Calculated properties

When tetragonal copper nitroprusside (CuFeC5N6O) (-1.2% (001) biaxial strain) is calculated with r2SCAN meta-GGA, the mean atomic volume is 19 Å^3/atom.
When Be5Te3Se2 [I-4m2] is calculated with r2SCAN meta-GGA, the mean atomic volume is 20 Å^3/atom.
In the lab, Bi2GeTe4 (R-3m) shows a volume of 29.61 Å³/atom (diffraction). When tetragonal Bi2GeTe4 [I-4m2] is calculated with DFT (PBEsol), the mean atomic volume is 32 Å^3/atom.
We ran r2SCAN meta-GGA on trigonal Nb3TiO4 [P-3m1] and found that its mean atomic volume is 11 Å^3/atom.
We ran r2SCAN meta-GGA on rhombohedral chromium(III) sulfide [R-3c] and found that its mean atomic volume is 17 Å^3/atom.
When monoclinic Sc6As2P3Se [C2/m] is calculated with r2SCAN meta-GGA, the mean atomic volume is 20 Å^3/atom.
We ran r2SCAN meta-GGA on hexagonal Ni3Mn2Ge [P63/mmc] and found that its mean atomic volume is 13 Å^3/atom.
When monoclinic Cu2MgSiS3Se [Cm] is calculated with HSE06 hybrid DFT, the mean atomic volume is 20 Å^3/atom.
We ran DFT (PBEsol) on trigonal Al5Ni [P-3m1] and found that its mean atomic volume is 15 Å^3/atom.
We ran r2SCAN+U on Ag3UCl2F6 [C2/m] and found that its mean atomic volume is 20 Å^3/atom.
When BiGeSe4 [P21/c] is calculated with r2SCAN+rVV10, the mean atomic volume is 29 Å^3/atom.
We ran r2SCAN meta-GGA on monoclinic FeGeO4H [Cc] and found that its mean atomic volume is 9 Å^3/atom.
We ran DFT (PBEsol) on tetragonal MgCoGe [P4/nmm] and found that its mean atomic volume is 15 Å^3/atom.
We ran LAK on tetragonal IrLaSiN [P4/nmm] and found that its mean atomic volume is 17 Å^3/atom.
When CaAgPO4 [I-4] is calculated with MACE-MPA-0 (machine-learned potential), the mean atomic volume is 17 Å^3/atom.
When cubic perovskite SrTaO3 [Pm-3m] (+4.5% biaxial strain in the (110) plane) is calculated with DFT (PBEsol), the mean atomic volume is 14 Å^3/atom.
We ran PET-OMAD-S (machine-learned potential) on LaAuSi2 [R-3m] (remark: doubtful: it relaxed to a cell whose proportions differ from the given one's by over 8%) and found that its mean atomic volume is 20 Å^3/atom.
We ran r2SCAN meta-GGA on tetragonal Al2InPd5 [I4/mmm] and found that its mean atomic volume is 15 Å^3/atom.
When WIrNi2Ge2 [P4mm] is calculated with HSE06 hybrid DFT, the mean atomic volume is 13 Å^3/atom.
We ran r2SCAN meta-GGA on hexagonal VNb2B6 [P6/mmm] and found that its mean atomic volume is 9 Å^3/atom.
We ran r2SCAN meta-GGA on tetragonal Pt5TiSc4 [P4/mmm] and found that its mean atomic volume is 17 Å^3/atom.
We ran SevenNet-0 (machine-learned potential) on BaSrMg3O5 [Imm2] and found that its mean atomic volume is 14 Å^3/atom.
Experimentally, ScNaCl4 (Pbcn) has a volume of 25.52 Å³/atom (diffraction). When monoclinic ScNaCl4 [C2/c] is calculated with r2SCAN+rVV10, the mean atomic volume is 25 Å^3/atom.
We ran r2SCAN meta-GGA on orthorhombic VMgB4 [Immm] and found that its mean atomic volume is 9 Å^3/atom.